Lutetium's first ionization energy is 5.43 eV. The measured first ionization energy of hafnium is 6.83 eV.